KNiPS₄ (space group #136); r2SCAN and r2SCAN+rVV10; high-frequency relative permittivity 4.20; ε_ionic 1.52; index of refraction (n) 2.05; refractive index anisotropy (Δn) 0.334; sub-bandgap reflectance 0.119; electronic polarizability αe 22.1 Å³ per formula unit
Ca₂(C₂O₄)Cl₂·2H₂O (space group #12); r2SCAN meta-GGA; high-frequency relative permittivity 2.77; ε_ionic 3.53; index of refraction (n) 1.66; refractive index anisotropy (Δn) 0.141; sub-bandgap reflectance 0.062; electronic polarizability αe 16.7 Å³ per formula unit; vs measured: refractive index = 1.725 (at 589 nm, greatest principal value, optical mineralogy)
NH₄CsF₂ (space group #62); HSE06 hybrid DFT; high-frequency relative permittivity 2.08; index of refraction (n) 1.44; refractive index anisotropy (Δn) 0.020; sub-bandgap reflectance 0.033; electronic polarizability αe 6.41 Å³ per formula unit
C₄H₇LiO₂ (space group #14); r2SCAN and r2SCAN+rVV10; high-frequency relative permittivity 2.29; ε_ionic 0.74; index of refraction (n) 1.51; refractive index anisotropy (Δn) 0.084; sub-bandgap reflectance 0.042; electronic polarizability αe 8.71 Å³ per formula unit